Q: What does r2SCAN+rVV10 give for trigonal Hg3SbF6 (space group P-3m1)?
A: The formation energy from the elements is -1.80 eV per atom.

Q: What does r2SCAN give for tetragonal LiScO2 (lithium scandate) (space group I4_1/amd)?
A: The STH binding energy is 0.44 eV and the ε_STH − ε_VBM is 1.49 eV.

Q: What does r2SCAN give for tetragonal Mg2Hg (space group P4/nmm)?
A: The computed band gap E_g is 0.00 eV.
In experiments on Mg2Hg (phase not stated), the band gap is 0 eV (a metal, no gap).

Task: estimate the r2SCAN result for trigonal SrNb2O6 (strontium metaniobate) (space group P-31m).
Answer: V/N 14.4 Å³ per atom
Experimentally, SrNb2O6 (P21/c) has a volume of 13.18 Å³/atom (diffraction).

Q: What does r2SCAN give for orthorhombic RuGa2 (space group Fddd)?
A: The V/N is 14.0 Å³ per atom.

Task: estimate the r2SCAN result for ScCo2Ga (space group Fm-3m).
Answer: theoretical density 7.50 g/cm3

Q: What does r2SCAN give for tetragonal BaZnSn3 (space group I4mm)?
A: The solar absorption efficiency of a flat surface is 38 %, the Q_LSP (−ε′/ε″) at 532 nm is 0.07, the R at 532 nm is 60 %, the daylight transmittance at a film thickness of 10 nm is 17 % and the absolute reflectance anisotropy between polarizations at 532 nm is 4 points.

Task: estimate the r2SCAN result for tetragonal Li2CoH4 (space group I4/mmm).
Answer: theoretical density 2.57 g/cm3, formation energy ΔE_cp relative to the most competing phases -70 meV per atom, atomisation energy per atom 2.80 eV per atom and density of states at the Fermi energy 0.10 per eV per atom